Calculated properties

We ran GGA-PBEsol on normal spinel ZFO and found that its local spin moment on Fe is 0.89 Bohr magnetons and its local spin moment on O is 0.01 Bohr magnetons. Measurements on ZnFe2O4 (Fd-3m) find an ordered moment of 4 μB (for Fe, 4.2 K).
When bcc iron (Im-3m) is calculated with rev-vdW-DF2, the local spin moment on Fe is 2.19 Bohr magnetons. In the lab, it shows an ordered moment of 2.18 μB (for Fe, net of 3d and 4s parts, neutron diffraction).
When C14 NbFe2 is calculated with GGA-PBEsol, the local spin moment on Fe is 0.88 Bohr magnetons.
When ferberite (iron(II) tungstate) (P2/c) is calculated with BLYP, the local spin moment on Fe is 3.33 Bohr magnetons. When it is measured, the ordered moment is 4.75 μB (for Fe, 30 K, neutron powder diffraction).
We ran PBE+D3 on BaFeF4 (Cmc21) and found that its local spin moment on Fe is 3.28 Bohr magnetons. When it is measured, the ordered moment is 4.1 μB (for Fe, 4.2 K).
When C14 ScFe2 (P63/mmc) is calculated with GGA-PBE, the local spin moment on Fe is 1.71 Bohr magnetons.
When L10 FePt (P4/mmm) is calculated with revPBE+D3, the local spin moment on Fe is 2.94 Bohr magnetons and the local spin moment on Pt is 0.00 Bohr magnetons. Measurements on it find an ordered moment of 2.8 μB (for Fe, by neutron diffraction, on a bulk sample).